Compound & Symmetry & Case & Theory & Remark & Calculated band gap [eV] & expt. \\
\hline
EuGdAgS3 & C2/m & - & r²SCAN+rVV10 & - & 0.0 & - \\
CsNa5As2 & P-3m1 & - & HSE & - & 0.0 & - \\
VTlO2F2 & #57 & - & HSE & - & 2.8 & - \\
AlCu3 & P-6m2 & - & r²SCAN & - & 0.0 & - \\
ZrHfSe2S2 & #156 & - & GW (G0W0 from r²SCAN) & - & 1.6 & - \\
alpha-Bi2O5Se & - & - & HSE & - & 4.1 & - \\
HfRbCsCl6 & #156 & - & DD-r²SCANH with spin-orbit coupling & - & 7.3 & - \\
Mg2SnSiN4 & I-4 & - & HSE & - & 3.4 & - \\
rock-salt MgSe & Fm-3m & +3.6% shear strain between [110] and [001] & GW (G0W0 from PBE) & - & 2.7 & unstrained MgSe (zincblende, F-43m): band gap = 4.0 eV \\
Mg2ScO5B & #10 & - & HSE & - & 3.4 & - \\
Au3Yb7 & #186 & - & GGA-PBE & - & 0.0 & - \\
NaGe3P3 & #26 & - & an optimally tuned hybrid with spin-orbit coupling & - & 1.9 & optical gap = 2.06 eV (at an unstated temperature, by diffuse reflectance) \\
ZrSeS2 & #11 & - & HSE06+D3 & - & 1.6 & - \\
AlB2-type titanium diboride & - & biaxially strained by -1% in the (0001) plane & r²SCAN & - & 0.0 & unstrained TiB2 (P6/mmm): band gap = 0 eV (a metal, no gap) \\
AgIrO3 & #227 & - & DFT-LDA & - & 0.0 & - \\
CuTb3GeO7 & #173 & - & r²SCANh & 4f levels left out & 3.2 & - \\
Ga6Ni5 & #123 & - & r²SCAN & - & 0.0 & - \\
orthorhombic palladium disulfide & - & - & HSE & - & 0.9 & band gap = 0.8 eV (powder, upper end of quoted experimental range 0.7-0.8 eV) \\
MoTaN2 & #187 & - & r²SCAN+SOC & - & 0.0 & - \\
Pb2K2S3 & #155 & - & HSE & - & 2.1 & - \\
MnLi5N4 & #59 & - & HSE & - & 2.0 & - \\
GaYN2 & #115 & (001) in-plane biaxial strain of -3%, no out-of-plane cell relaxation & GGA-PBEsol & - & 0.5 & - \\
α-MgH2 & P42/mnm & - & r²SCANh & - & 5.0 & - \\
Au5KRb4 & #87 & - & GGA-PBE & - & 2.3 & - \\
half-Heusler NiYSb & - & - & B3LYP & - & 1.0 & - \\
alpha-Si3N4 & P31c & +0.8% biaxial strain in the (11-20) plane & GGA-PBE & - & 4.7 & unstrained Si3N4 (P31c): optical gap = 5.6 eV (powder, diffuse reflectance edge) \\
Cd2SeS & #160 & - & HSE06@PBE & - & 1.4 & - \\
cubic boron monoarsenide & #216 & -2.25% uniaxial strain parallel to [110] & GGA-PBE & - & 0.9 & unstrained BAs (F-43m): band gap = 1.8 eV (approximate value) \\
In4As3N & #215 & - & GGA-PBEsol & - & 0.0 & - \\
Y2LuO4I & #63 & - & DD-r²SCANH with spin-orbit coupling & - & 6.2 & - \\
Na4SnS4 & P-421c & - & HSE & - & 3.2 & Na4SnS4 (tetragonal, second modification): band gap = 3.25 eV \\
ReMnN2 & #194 & - & r²SCAN & - & 0.0 & - \\